Simulation summary

trigonal TlBiHgCl6 (P-31c) by r2SCAN+rVV10 -> mean Bader atomic volume of thallium 32.7 Å3, mean Bader atomic volume of bismuth 20.5 Å3, mean Bader atomic volume of mercury 19.8 Å3, mean Bader atomic volume of chlorine 33.4 Å3
monoclinic SnGeSSe3 (Cm), 2D slab, 2 layers thick by rVV10 (remark: doubtful) -> CBM depth below vacuum 5.78 eV
orthorhombic IrCuAl2 (Cmme) by DFT-r2SCAN -> √⟨u²⟩ per Cartesian component for Ir at 0 K 0.028 angstrom, √⟨u²⟩ per Cartesian component for Cu at 0 K 0.042 angstrom, √⟨u²⟩ per Cartesian component for Al at 0 K 0.047 angstrom
cubic PtSiS (P213), temperature: 300, doping: 20 by r2SCAN with spin-orbit coupling -> electron conductivity effective mass m*c (n = 10²⁰ cm⁻³, T = 300 K) 1.50 m0, peak thermoelectric power factor (PF) for electrons at 300 K with a constant relaxation time of 10 fs 32.6 μW/(cm K²), peak thermoelectric power factor (PF) for electrons along the most favorable axis at 300 K with a constant relaxation time of 10 fs 32.6 μW/(cm K²), transport effective mass of holes for p = 10²⁰ cm⁻³ at 300 K 0.40 m0, peak thermoelectric power factor (PF) for holes at 300 K with a constant relaxation time of 10 fs 24.2 μW/(cm K²), doping-optimized p-type power factor along the most favorable axis at 300 K for a 10 fs scattering time 24.2 μW/(cm K²)
GaAs0.8125P0.1875/MgS0.8125Se0.1875 on Ge(110) by HSE06 with spin–orbit coupling -> barrier height for holes going from GaAs0.8125P0.1875 to MgS0.8125Se0.1875 2.276 eV, theoretical energy gap of GaAs0.8125P0.1875 1.440 eV, theoretical energy gap of MgS0.8125Se0.1875 4.116 eV
monoclinic V11CrB8 (P2/m) by DFT-r2SCAN (remark: metallic, and in good metals electrons carry most of the heat) -> Pugh's ratio B/G 1.23, speed of sound (longitudinal) 9.77 km/s, shear-wave speed cs 6.10 km/s, average acoustic velocity 6.72 km/s, θ_Debye 939 K, κL,min 2.7 W/m-K
trigonal NaSrCeBr6 (P-31c) by r2SCAN+U -> V/N 35.5 Å3/atom
monoclinic ScZr6Zn2 (C2/m) by DFT-r2SCAN -> E_f -0.10 eV per atom
tetragonal MgCo4Ge6 (I-42m) by DFT-r2SCAN -> plasma frequency ωp 2.86 eV, Fermi velocity vF (rms) 4.24 ×10⁵ m/s, ρ0 × λ 28.7 ×10⁻¹⁶ Ω m², minimum plasma frequency 1.76 eV, max. plasma freq. 3.27 eV, ρλ product along the best axis 22.5 ×10⁻¹⁶ Ω m²
tetragonal SrCuSi (P4/nmm) by DFT-PBEsol -> bulk resistivity × MFP, c direction 82.83 10⁻¹⁶ Ω m²
tetragonal Ni4BC (P4/mmm) by DFT-HSE06 -> lowest optical phonon frequency at Γ (imaginary shown as negative) 58.46 1/cm
hexagonal Rb2TcH9 (P-62m) by DFT-r2SCAN -> E_hull 0.0 meV atom⁻¹, cohesive energy of the solid 2.67 eV per atom, density ρ 2.81 g/cc
orthorhombic Sr2MnGaTe5 (Cmc21) by r2SCAN+rVV10 -> average on-site harmonic force constant for strontium 57 N/m, average on-site harmonic force constant for manganese 76 N/m, average on-site harmonic force constant for gallium 124 N/m, average on-site harmonic force constant for tellurium 79 N/m
monoclinic AsIO5 (Cc) by r2SCAN shifted to the HSE06 gap -> long-wavelength index of refraction 2.01, high-frequency dielectric constant ε∞ 4.05, real refractive index (589 nm) 2.08, birefringence Δn at long wavelengths 0.144, 589 nm birefringence 0.175, νd 19
C3H9ClSi (P21/m), at 1 GPa by r2SCAN+rVV10 (remark: doubtful) -> direction-averaged hole mass mh (harmonic mean) 1.687 m0
monoclinic Na2PtS3 (C2/m) by DFT-r2SCAN -> V/N 19.2 Å3/atom
rhombohedral Hf2Al4C5 (R-3m) by DFT-r2SCAN -> bulk resistivity times mean free path along the axis where the product is largest 114 ×10⁻¹⁶ Ω m²
monoclinic Hf3Mo4N7 (C2/m) by DFT-r2SCAN -> density ρ 11.03 g/cc, mean NN distance 2.128 angstrom, a-axis lattice constant 10.43 angstrom, unit-cell parameter b 3.084 angstrom, lattice parameter c 9.528 angstrom, interaxial angle β in the conventional cell 92.12 deg
cubic Sc2WN4 (Fd-3m) by DFT-r2SCAN -> shear modulus G 113 GPa, elastic modulus 289 GPa
orthorhombic Ca5Ag (Pnma) by DFT-r2SCAN -> bulk resistivity times mean free path along the axis where the product is largest 25.4 ×10⁻¹⁶ Ω m²
orthorhombic Y3RuPt2InSn2 (Amm2) by DFT-r2SCAN -> B0 114 GPa
trigonal Sc3SeBr7 (P3m1) by r2SCAN+rVV10 -> conduction-band effective mass 2.00 m0
Tl2RhBr6 (Fm-3m) by r2SCAN+rVV10 -> μ_Rh 0.47 Bohr magnetons, μ_Br 0.05 Bohr magnetons
orthorhombic CoSe2 (Pnnm) by DFT-r2SCAN -> highest phonon frequency ω_max 253 1/cm, arithmetic mean of the phonon frequencies 177 1/cm, Debye temperature ΘD based on the mean phonon frequency ⟨ω⟩ 339 K, largest gap in the vibrational density of states (VDOS) 0 1/cm, energy of zero-point lattice vibrations 32.9 meV atom⁻¹, constant-volume specific heat capacity at 298 K 0.324 kJ/(kg K) [expt.: CoSe2 (Pa-3): Debye temperature = 345 K (calorimetric, low-temperature specific heat)]
monoclinic SrMg2NiF8 (P2/m), ↑↑ spin arrangement by LDA+U -> maximum spin magnetic moment on a single atom 1.812 Bohr magnetons
trigonal Li3ErSb2 (P-3m1) by DFT-r2SCAN -> CIELAB lightness L* 71, a* (CIELAB colour) 1, b* 5, colour coordinate C* (CIELAB) 5
rhombohedral La2ON (R-3m) by DFT-r2SCAN -> bulk resistivity times mean free path along the axis where the product is largest 15.8 ×10⁻¹⁶ Ω m²
tetragonal ZrGa2 (I41/amd) by DFT-r2SCAN -> C_abs/V of a small sphere in water (400–700 nm) 11 μm²/μm³, C_abs/V of a small sphere in water (700–1350 nm) 4.9 μm²/μm³
orthorhombic Mn2OF3 (Pnma) by r2SCAN+U -> largest local spin moment inside an integration sphere 4.17 Bohr magnetons, splitting between spin-up and spin-down bands averaged over the top 1 eV of filled states 0.002 eV, mean spin splitting ⟨ΔEs⟩ of the empty bands (lowest 1 eV) 0.002 eV, E(best non-AM order) − E(best AM order) 2.5 meV per magnetic atom
AuAgSn4 (C2/m) by DFT-PBEsol -> E_f -0.08 eV per atom
α-LiAlSi2O6, point defect Al_Si, under the most favorable growth conditions for the defect by r2SCAN with HSE06 band edges -> defect formation energy with EF halfway between the VBM and CBM 0.05 eV
orthorhombic AuInTe2 (Pbcn) by r2SCAN+rVV10 shifted to the HSE06 gap -> long-wavelength index of refraction 3.14, high-frequency dielectric constant ε∞ 9.86, real refractive index (589 nm) 3.83, birefringence Δn at long wavelengths 0.077, 589 nm birefringence 0.083, direct absorption edge (α = 1 μm⁻¹) 1.86 eV [expt.: AuInTe2 (chalcopyrite, I-42d): refractive index = 3.3 (film, at 650 nm)]